Calculated properties

Ba4HfAs4 [P42/nmc], (210) surface, ending in Ba (out of BaAs) over As (out of BaAs), Ba (out of BaAs), As (out of BaAs), Ba (out of BaAs), Hf, As (out of BaAs) and BaAs, from the bulk band edges
functional: r²SCAN+rVV10
surface electron affinity: 1.98 eV

(001)-oriented BaAu₂O₄ surface [No. 88], terminated by a half-occupied layer of O over Ba, from the bulk band edges
functional: DFT (r2SCAN)
surface electron affinity: 3.63 eV

CuNiSbS3 [P212121], (010) surface, 11.1 Å film
functional: DFT-PBEsol
surface electron affinity: 5.08 eV

(010)-oriented Ba₂GeNAs surface [No. 11], t_film = 6.3 Å
functional: HSE12
surface electron affinity: 2.17 eV

(0001)-oriented SrRu₂O₆ surface [No. 162], terminated by a half-occupied layer of Sr over 3 O, from the bulk band edges
functional: DFT (r2SCAN)
surface electron affinity: 2.62 eV

BaZnMo2O8 [P-3m1], (10-10) surface, ending in O (out of MoO2) over MoO (out of MoO2) and 2 O, from the bulk band edges
functional: DFT (r2SCAN)
surface electron affinity: 4.40 eV

(010)-oriented SnSiGe₂ surface [No. 26], H-passivated thin film, t = 21.3 Å
functional: LAK
surface electron affinity: 3.64 eV

(100)-oriented Nb₂VO₆ surface [No. 136], terminated by 3 O over Nb₂V, from the bulk band edges
functional: hybrid DFT (HSE06)
surface electron affinity: 5.37 eV

(101̄1)-oriented LiNO₃ surface [No. 167], terminated by a half-occupied layer of LiO₂ over NO, from the bulk band edges
functional: DFT (r2SCAN)
surface electron affinity: 4.06 eV

(101)-oriented maricite-type AgMgVO₄ surface, terminated by O (out of Ag₂VO) over 2 O, Ag₂V (out of Ag₂VO) and V, from the bulk band edges
functional: DFT (r2SCAN)
surface electron affinity: 4.62 eV

(010)-oriented BaCu₂SnSeS₃ surface [No. 1], terminated by a half-occupied layer of Ba over Se, from the bulk band edges
functional: hybrid DFT (HSE06)
surface electron affinity: 2.15 eV

(001)-oriented Sr₃ScSb₃ surface [No. 14], terminated by Sr over Sb, from the bulk band edges
functional: r²SCAN+rVV10
surface electron affinity: 2.16 eV

(001)-oriented MgFe₂O₄ surface [No. 74], terminated by a half-occupied layer of Fe₂O₄ over Fe, from the bulk band edges
functional: hybrid DFT (HSE06)
surface electron affinity: 5.85 eV

(110)-oriented Cs₂Ge₂Se₅ surface [No. 15], terminated by Cs over Se and 2 Se, from the bulk band edges
functional: hybrid DFT (HSE06)
surface electron affinity: 2.06 eV

roterbärite (CuPdBiSe₃), (010) surface, t_film = 7.9 Å
functional: HSE12
surface electron affinity: 4.69 eV

(001)-oriented SrIrO₄ surface [No. 15], t_film = 10.2 Å
functional: MGGAC
surface electron affinity: 5.46 eV

(001)-oriented orthorhombic BaSi₂ surface, terminated by Ba over 2 Si, from the bulk band edges
functional: DFT (r2SCAN)
surface electron affinity: 2.04 eV
lab value: BaSi2 (Pnma): surface electron affinity = 3.2 eV (film)

(100)-oriented RbCaCl₃ surface [No. 127], t_film = 11.0 Å
functional: DFT-PBEsol
surface electron affinity: 2.18 eV

BeAg2SnSe4 [I-4], (100) surface, 5.9 Å film
functional: DFT (r2SCAN)
surface electron affinity: 5.30 eV

(001)-oriented stannite-type CuZn₂GaSe₄ surface, terminated by a half-occupied layer of Zn over 2 Se, from the bulk band edges
functional: hybrid DFT (HSE06)
surface electron affinity: 3.69 eV

(100)-oriented Ag₂TeS surface [No. 36], t_film = 6.7 Å
functional: r²SCAN+rVV10
surface electron affinity: 4.06 eV

(112̄0)-oriented CdSn₂As₂ surface [No. 166], t_film = 6.1 Å
functional: DFT (r2SCAN)
surface electron affinity: 4.09 eV

InSnTe, 2D slab
functional: SG4
electron affinity: 4.24 eV

(001)-oriented Cd₂SnSiP₄ surface [No. 82], terminated by a half-occupied layer of CdSn over 2 P, from the bulk band edges
functional: hybrid DFT (HSE06)
surface electron affinity: 2.79 eV

(101̄)-oriented BaGa₂As₂ surface [No. 14], terminated by Ga over BaGaAs₂, from the bulk band edges
functional: hybrid DFT (HSE06)
surface electron affinity: 2.31 eV

(010)-oriented Mg₂InPN₄ surface [No. 31], terminated by Mg₂N₂ over PN, from the bulk band edges
functional: DFT (r2SCAN)
surface electron affinity: 2.30 eV

(001)-oriented Mg₂Co₃O₈ surface [No. 2], terminated by Mg over 4 O, from the bulk band edges
functional: hybrid DFT (HSE06)
surface electron affinity: 5.14 eV

(112̄0)-oriented Ca₂AsI surface [No. 166], t_film = 4.3 Å
functional: hybrid DFT (HSE06)
surface electron affinity: 2.31 eV

(100)-oriented CdSbS₂Br surface [No. 12], terminated by Sb over S, from the bulk band edges
functional: hybrid DFT (HSE06)
surface electron affinity: 3.58 eV

(211)-oriented YMoB₄ surface [No. 55], terminated by YMoB₄ over YMoB₄, from the bulk band edges
functional: DFT (r2SCAN)
surface electron affinity: 3.85 eV

W₂Mo₃S₂Se₈, Al_{Mo} center (site 3 of 3) in a sheet, substituted fraction x = 1/6
functional: DFT (r2SCAN)
electron affinity: 5.30 eV

In3GaSb4 [P-43m], (210) surface, ending in Sb over InGa, from the bulk band edges
functional: hybrid DFT (HSE06)
surface electron affinity: 4.27 eV